Simulation summary

Sc$_{4}$ZrZn$_{5}$ in #123 by r2SCAN → G 49.8 GPa, modulus of elasticity in tension 126 GPa, Poisson's ratio ν 0.26, calculated density 5.38 g/cm³, hydrostatic bulk modulus 87.5 GPa, Ranganathan–Ostoja-Starzewski anisotropy index 1.5
SmCuIn in #189 by r2SCAN → G 32 GPa, modulus of elasticity in tension 85 GPa
MnCo$_{2}$AlGe$_{2}$ in #164 by r2SCAN → G 45 GPa, modulus of elasticity in tension 117 GPa
CaFe$_{2}$Si$_{2}$ in #139 by r2SCAN → G 67 GPa, modulus of elasticity in tension 162 GPa
Cr$_{3}$Pt in #223 by r2SCAN → G 94 GPa, modulus of elasticity in tension 224 GPa
YPt9In2 in P4/mmm by r2SCAN → G 71.0 GPa, modulus of elasticity in tension 191 GPa, Poisson's ratio ν 0.35, calculated density 17.4 g/cm³, hydrostatic bulk modulus 207 GPa, Ranganathan–Ostoja-Starzewski anisotropy index 0.29
ordered Hg$_{0.5}$Cd$_{0.25}$Zn$_{0.25}$S in #121 by r2SCAN → G 18.9 GPa, modulus of elasticity in tension 51.6 GPa, Poisson's ratio ν 0.36, calculated density 6.10 g/cm³, hydrostatic bulk modulus 63.5 GPa, Ranganathan–Ostoja-Starzewski anisotropy index 1.1
Mn$_{23}$B$_{6}$ in #225 by r2SCAN → G 99 GPa, modulus of elasticity in tension 225 GPa
Ti$_{3}$Rh$_{2}$Pt in #123 by r2SCAN → G 67.0 GPa, modulus of elasticity in tension 181 GPa, Poisson's ratio ν 0.35, calculated density 10 g/cm³, hydrostatic bulk modulus 196 GPa, Ranganathan–Ostoja-Starzewski anisotropy index 0.44
ZnInGaS$_{4}$ in #82 by r2SCAN → G 25 GPa, modulus of elasticity in tension 62 GPa
Hf$_{2}$AlSn in #11 by r2SCAN → G 47.1 GPa, modulus of elasticity in tension 124 GPa, Poisson's ratio ν 0.32, calculated density 10.1 g/cm³, hydrostatic bulk modulus 111 GPa, Ranganathan–Ostoja-Starzewski anisotropy index 2.6
CaNi$_{2}$O$_{4}$ in #63 by r2SCAN → G 82 GPa, modulus of elasticity in tension 215 GPa
MnCoZn2 in I4/mmm by r2SCAN → G 64.3 GPa, modulus of elasticity in tension 163 GPa, Poisson's ratio ν 0.27, calculated density 7.92 g/cm³, hydrostatic bulk modulus 119 GPa, Ranganathan–Ostoja-Starzewski anisotropy index 2.8
SnTe (tin telluride) in #194 by r2SCAN+rVV10 → G 21.8 GPa, modulus of elasticity in tension 56.0 GPa, Poisson's ratio ν 0.28, calculated density 6.35 g/cm³, hydrostatic bulk modulus 40.8 GPa, Ranganathan–Ostoja-Starzewski anisotropy index 1.4 [expt.: SnTe (Fm-3m): shear modulus = 20.8 GPa (isotropic average of measured elastic constants), Young's modulus = 51.2 GPa (ultrasonic pulse echo), Poisson's ratio = 0.267 (isotropic average of measured elastic constants), bulk modulus = 37.8 GPa (isotropic average of measured elastic constants); SnTe (rock salt, Fm-3m): density = 6.44 g/cm³ (300 K)]
C$_{4}$H$_{12}$Cl$_{4}$N$_{2}$Pt in #64 by r2SCAN+rVV10 → G 6.1 GPa, modulus of elasticity in tension 16.4 GPa, Poisson's ratio ν 0.36, calculated density 2.72 g/cm³, hydrostatic bulk modulus 18.7 GPa, Ranganathan–Ostoja-Starzewski anisotropy index 4.4
Ti$_{3}$VGa$_{2}$ in #164 by r2SCAN → G 77.4 GPa, modulus of elasticity in tension 193 GPa, Poisson's ratio ν 0.24, calculated density 5.95 g/cm³, hydrostatic bulk modulus 125 GPa, Ranganathan–Ostoja-Starzewski anisotropy index 0.29
RuRh$_{2}$Al$_{3}$ in #123 by r2SCAN → G 126 GPa, modulus of elasticity in tension 316 GPa, Poisson's ratio ν 0.26, calculated density 8.13 g/cm³, hydrostatic bulk modulus 217 GPa, Ranganathan–Ostoja-Starzewski anisotropy index 0.00
YZnSn2 in P4/nmm by r2SCAN → G 34.6 GPa, modulus of elasticity in tension 88.6 GPa, Poisson's ratio ν 0.28, calculated density 7.00 g/cm³, hydrostatic bulk modulus 66.1 GPa, Ranganathan–Ostoja-Starzewski anisotropy index 0.31
AcCdPO in #166 by r2SCAN → G 45 GPa, modulus of elasticity in tension 113 GPa
Y3InS6 in Pnnm by r2SCAN → G 41.0 GPa, modulus of elasticity in tension 106 GPa, Poisson's ratio ν 0.29, calculated density 4.45 g/cm³, hydrostatic bulk modulus 84.8 GPa, Ranganathan–Ostoja-Starzewski anisotropy index 0.13
Pd$_{7}$InGe$_{2}$ in #139 by r2SCAN → G 48.8 GPa, modulus of elasticity in tension 133 GPa, Poisson's ratio ν 0.36, calculated density 10.3 g/cm³, hydrostatic bulk modulus 158 GPa, Ranganathan–Ostoja-Starzewski anisotropy index 0.38
ordered LaIn$_{0.5}$Al$_{2.5}$ in #38 by r2SCAN → G 39.0 GPa, modulus of elasticity in tension 97.1 GPa, Poisson's ratio ν 0.24, calculated density 4.71 g/cm³, hydrostatic bulk modulus 62.6 GPa, Ranganathan–Ostoja-Starzewski anisotropy index 1.3
Sc6Ag5In in Cmmm by r2SCAN → G 36.2 GPa, modulus of elasticity in tension 95.1 GPa, Poisson's ratio ν 0.32, calculated density 6.28 g/cm³, hydrostatic bulk modulus 85.9 GPa, Ranganathan–Ostoja-Starzewski anisotropy index 1.2
RbTaMoO$_{6}$ in #74 by r2SCAN → G 89.9 GPa, modulus of elasticity in tension 216 GPa, Poisson's ratio ν 0.20, calculated density 5.49 g/cm³, hydrostatic bulk modulus 122 GPa, Ranganathan–Ostoja-Starzewski anisotropy index 0.12